Simulation summary

- SrCu₂O₄ in I4₁/a, (110) face, outermost layer a half-occupied layer of Sr, subsurface O: r²SCAN displacement of surface strontium atoms away from the middle of the slab -0.16 Å
- CaZnCdSeO6 in R3: HSE06+BSE optical reflectivity at a wavelength of 589 nm 12.14 %, refractive index n (λ = 589 nm) 2.070
- KCuRe₂O₈ in P-3: HSE calculated lowest direct bandgap 2.55 eV, calculated SOC-corrected band gap 2.46 eV, calculated min. direct gap (incl. SOC) 2.51 eV
- YInTe₃ in Ama2: r2SCAN+rVV10 (remark: without LO-TO splitting) top zone-centre optical mode 189 cm^-1
- Li₂SnTeO₆ in Pnn2: r²SCAN stiffness matrix element C11 144 GPa, stiffness matrix element C12 41.3 GPa, stiffness matrix element C13 73.0 GPa, stiffness matrix element C22 271 GPa, stiffness matrix element C23 93.7 GPa, stiffness matrix element C33 214 GPa
- C₁₂H₁₂F₃NO₃S in P1: r2SCAN+rVV10 NN C–H separation 1.08 Å, NN C–O separation 1.21 Å, NN C–F separation 1.34 Å, shortest C–C distance 1.38 Å, NN C–N separation 1.39 Å, NN O–S separation 1.43 Å
- CaSnF₆ in P312, under 8 GPa: GGA-PBEsol min. optical phonon freq. at Γ (imag. as negative) 50.81 cm^-1, average ε∞ 2.304, directionally averaged long-wavelength refractive index 1.518, double refraction (ne − no) 0.024
- Ba₂SrCaCu in P4/mmm: r²SCAN n(Ba 5p) per atom summed over filled states 6.0, occupied Ba 5p band center relative to the Fermi level -14.47 eV, n(Cu 3d) per atom summed over filled states 9.9, occupied Cu 3d band center relative to the Fermi level -3.15 eV
- ZnMnTi2O6 in R3: r2SCAN+U shear modulus 65.4 GPa, Young's modulus of elasticity 175 GPa, Poisson's ratio 0.34, density 4.88 g cm⁻³, modulus of hydrostatic compression 179 GPa, AU 1.0
- Fe6O7 in P1, (001) surface: r2SCAN+U+rVV10 surface energy σ 0.44 J m⁻²
- Sr₂YMn₂AlO₇ in Ima2: r2SCAN+U E_hull 49 meV per atom, density 4.76 g cm⁻³
- Sr₃GaHO₄ in I4/mcm: r²SCAN conduction-band effective mass 1.20 m_0
- FeRuIr₂ in P4/mmm: r2SCAN+SOC μ_orb of Fe (spins ∥ c) 0.070 μ_B, orbital magnetic moment of iron with spins along the a axis 0.102 μ_B
- V3AsO9 in Cc: r²SCAN conduction-band effective mass 2.40 m_0
- CoPt₃ in Pmmm: r²SCAN mean atomic volume 14.4 Å³/atom [lab value: CoPt3 (Pm-3m): volume 14.06 Å³/atom (diffraction)]
- P-phase NaNbO₃: r²SCAN ΔEf -2.74 eV atom⁻¹ [lab value: formation enthalpy -1287 kJ/mol (orthorhombic, 298 K)]
- Cs₂PaCl₆ in Fm-3m: r2SCAN+rVV10 Pa magnetic moment 0.92 μ_B
- Ta₆NiRu₅ in Immm: r²SCAN unscreened Drude ħω_p 4.30 eV, lowest bare plasma energy over all polarisations 4.14 eV, lowest bulk plasmon energy 16.49 eV, solar absorptance of an opaque sample 39 %, visible transmittance T_vis at a film thickness of 10 nm 18 %, spectral width of the hyperbolic regime 0.00 eV
- EuRhSi₃ in I4mm, (001) face, outermost layer Rh, subsurface 2 Si: r²SCAN electron work function 4.45 eV
- Ni₃RuGe₂ in Pmc2₁: r²SCAN optical dielectric constant (real part, 633 nm) 2.0, imaginary dielectric function ε2(633 nm) 23
- Mg₅Se₂Te₃ in I-4m2, under uniaxial strain of -0.8% in the [001] direction: optB88-vdW mean atomic volume 30.7 Å³/atom
- Ba₂PrSbO₆ in R-3: r²SCAN orientation-averaged linear expansion coefficient α(300 K) 8.3 ppm/°C, mean linear CTE at 300 K (full QHA) 8.8 ppm/°C, thermodynamic Gruneisen parameter (300 K) 1.50, rate of pressure rise with temperature at constant volume at 300 K 3.2 MPa/K, relative volume increase due to zero-point motion 0.55 % of volume, volume V at T = 300 K 16.18 Å³/atom
- Hf₂Se₅S in Pm, keeping the Ti₂Se₅S lattice: GAM density of states N(E) averaged over approximately EF ± 0.2 eV 0.146 states/eV per atom
- Cu₂CdO₃ in Pmmn: r²SCAN magnetic moment per atom 0.00 μ_B/atom
- Ti₃AgAl₄ in P2/m, W-on-Ti substitution (W(Ti)) (next to 8 Al and 4 Ti), dopant: W, 8.33%: LDA density of states N(E) averaged over approximately EF ± 0.4 eV 0.705 states/eV per atom
- Ca6N2Se3 in R-3c: r²SCAN mean Bader atomic volume of calcium 13.7 Å³, mean Bader atomic volume of nitrogen 19.8 Å³, mean Bader atomic volume of selenium 39.3 Å³
- open-framework Si (Si24) in Cmcm, T = 300 K: r²SCAN frequency at 50% cumulative lattice thermal conductivity 88 cm^-1, frequency at 90% cumulative lattice thermal conductivity 185 cm^-1
- Ba₃Sr₉Bi₄I₄Br₈ in C2/m, H at an interstitial site (Hᵢ): the study of a defect (r2SCAN, against HSE06's band edges, with one trapped carrier's self-interaction removed) defect formation energy at mid-gap under the most favorable growth conditions 1.04 eV
- KEu(SO₄)₂·H₂O in P2₁/c: r²SCAN mean atomic volume 12.7 Å³/atom
- SrMg₂AuSn in I4mm: r²SCAN plasma energy ħω_p 4.65 eV, rms band velocity at the Fermi level 7.23 ×10⁵ m/s, λ × ρ0 17.5 ×10⁻¹⁶ Ω m², minimum plasma frequency 3.91 eV, plasma frequency along the direction where it is highest 5.84 eV, resistivity scaling figure of merit ρλ for the best axis 13.0 ×10⁻¹⁶ Ω m²
- SrH2 in P63/mmc: r2SCAN shifted to the HSE06 gap long-wavelength refractive index 2.01, high-frequency dielectric constant ε∞ 4.04, refractive index n (λ = 589 nm) 2.09, birefringence in the long-wavelength limit 0.068, birefringence (λ = 589 nm) 0.084, direct-transition absorption onset at α = 1 × 10⁴ cm⁻¹ 3.97 eV
- Hf₅Pd₃ in P4/mmm, (110) face, film thickness 4.6 Å: r2SCAN+SOC electron work function 3.93 eV